{"compound": "CaMnTeO6", "space_group": "P312", "method": "r2SCAN+U", "volume [Å³ per atom]": 12.4}
{"compound": "SrSn2S3", "space_group": "P21/c", "method": "r2SCAN+rVV10", "electron mass (normal to the bc plane) [m_e]": 0.16, "electron mass (along b) [m_e]": 0.80, "electron mass (along c) [m_e]": 1.3}
{"compound": "TiNbN", "space_group": "P4/nmm, #129", "method": "HSE06", "computed band gap [eV]": 0.00}
{"compound": "LiGaHfBr6", "space_group": "P-31c", "method": "r2SCAN+rVV10", "electron density of states mass [m_e]": 2.1, "effective density of conduction states at 300 K [per cm³]": 7.5e+19, "distance to the next conduction band [eV]": 0.21, "hole mass [m_e]": 0.65, "hole density of states mass [m_e]": 0.62, "effective density of valence states at 300 K [per cm³]": 1.2e+19}
{"compound": "TiRhBi", "space_group": "F-43m", "system": "at 600 K", "method": "r2SCAN", "frequency below which heat is carried (50%) [cm-1]": 56, "frequency below which heat is carried (90%) [cm-1]": 94}
{"compound": "Ag₃Mg₂SbO₆", "space_group": "P3₁12, #151", "method": "r2SCAN", "computed least direct gap [eV]": 1.45, "computed band gap with spin-orbit coupling [eV]": 1.44}
{"compound": "Li₄Ta₃NbO₁₂", "space_group": "R3, #146", "system": "N at the O position (N_O), crystallographic site 9b, atomic coordinates (0.05, 0.34, 0.61)", "method": "r2SCAN with HSE06 band edges", "transition level above valence band (+3/+2) [eV]": 1.62, "transition level below conduction band (+3/+2) [eV]": 3.56}
{"compound": "rhombohedral GeTe(11-20)/Gd₂O₃(110)", "method": "r2SCAN+rVV10 with HSE06 band edges", "remark": "4f levels left out", "valence offset (film less substrate) [eV]": 3.22, "conduction offset (film less substrate) [eV]": -1.47}
{"compound": "GeSbAsSe₅", "space_group": "P2₁/c, #14", "method": "r2SCAN+rVV10", "density [g/cm³]": 5.21, "energy above competing phases [meV/atom]": 9, "cohesive energy [eV/atom]": 3.16}
{"compound": "beta-iron(II) sulphate", "method": "r2SCAN0", "spin moment of Fe [μB]": 3.47, "expt.": "FeSO4 (orthorhombic, Cmcm): ordered moment 4.1 μB (for Fe, 4.2 K)"}
{"compound": "yellow-phase RbSnI3", "space_group": "Pnma", "method": "r2SCAN+rVV10", "shear modulus [GPa]": 7, "Young's modulus [GPa]": 19}
{"compound": "In₇AlSb₈", "space_group": "F-43m, #216", "method": "r2SCAN", "band gap's slope at 300 K [meV/K]": -0.30, "band gap's zero point shift [meV]": -37, "band gap's shift at 300 K [meV]": -102, "band gap's change from 0 to 300 K [meV]": -65, "mean electronic permittivity": 14.40}
{"compound": "Mg₂Cu₂Ga", "space_group": "Immm, #71", "method": "r2SCAN", "quadrupole coupling size (Cu) [MHz]": 26.6, "highest NQR line (Cu) [MHz]": 14.9, "field gradient Vzz (Ga) [×10²¹ V/m²]": 11.9, "field gradient's asymmetry (Ga)": 0.49, "quadrupole coupling size (Ga) [MHz]": 49.2, "highest NQR line (Ga) [MHz]": 25.6}
{"compound": "Al₄CON₂", "space_group": "I-42m, #121", "method": "r2SCAN", "isochoric specific heat at 298 K [J/(g K)]": 0.762}
{"compound": "orthorhombic osmium diboride", "method": "PBEsol", "isotropic shear modulus [GPa]": 173, "isotropic Young's modulus [GPa]": 441, "isotropic Poisson's ratio": 0.277, "elastic constant C11 [GPa]": 566, "elastic constant C12 [GPa]": 190, "elastic constant C13 [GPa]": 133, "expt.": "Young's modulus 410 GPa (polycrystal, nanoindentation)"}
{"compound": "LaAg₂Sn₂", "space_group": "P4/nmm, #129", "method": "r2SCAN", "formation energy [eV per atom]": -0.45}